{"formula": "CaBe2Ge2-type Ir2Si2Y", "experiment": "Sommerfeld coefficient 8 mJ/(mol K²) (from the heat capacity, on a polycrystal)", "xc": "r2SCAN with the coupling to phonons", "r2SCAN Sommerfeld coefficient [mJ/(mol K²)]": 7.72}
{"formula": "AuSi3Sr", "sg": "I4mm", "experiment": "Sommerfeld coefficient 6 mJ/(mol K²) (BaNiSn3 type, polycrystal, specific heat)", "xc": "r2SCAN with the coupling to phonons", "r2SCAN Sommerfeld coefficient [mJ/(mol K²)]": 4.29}